DFT results

When CaO₄Tm₂ (Pnma) is calculated with HSE06, the volume is 13.3 Å³/atom.

We ran PBEsol on AsAu₃S₄ (Pmn2₁) and found that its volume is 23.9 Å³/atom.

We ran r2SCAN on Ca₃Pd₂Pt₇ (R3̄m) and found that its volume is 18.3 Å³/atom.

We ran r²SCAN+U on paramelaconite (Cu₄O₃) and found that its volume is 11.9 Å³/atom. In experiments on Cu4O3 (I41/amd), the volume is 12.09 Å³/atom (diffraction).

We ran r2SCAN on Ga3AlSb3N (Pmm2) and found that its volume is 23.0 Å³/atom.

When FeZn (Pm3̄m) is calculated with LDA, the volume is 11.3 Å³/atom.

When CaGe₂Se₄Sr (P2/m) (+2.4% (001) biaxial strain) is calculated with r2SCAN, the volume is 26.4 Å³/atom.

When AgNi₂Sn (P4/mmm) is calculated with SCAN+rVV10, the volume is 14.1 Å³/atom.

When Ba₃C₃IrN₃ (P6₃/m) is calculated with r²SCAN+rVV10, the volume is 21.2 Å³/atom.

When Bi₄O₄Te₃ (Amm2) is calculated with HSE06, the volume is 22.0 Å³/atom.

We ran r²SCAN+U on CoTiF6 (R-3) and found that its volume is 13.1 Å³/atom.

We ran r²SCAN+rVV10 on Br₆Rb₂SnZn (R3̄) and found that its volume is 32.3 Å³/atom.

When C12H16Br2CuN8 (C2/c) is calculated with r²SCAN+rVV10, the volume is 10.4 Å³/atom.

When WMo4C3 (I4/mcm) is calculated with PET-MAD-S 1.6 (machine-learned potential), the volume is 11.4 Å³/atom.

When BrKO₆Pd (P312) is calculated with LDA, the volume is 13.7 Å³/atom.

We ran r²SCAN+rVV10 on GaGeI (Cmcm) and found that its volume is 29.9 Å³/atom.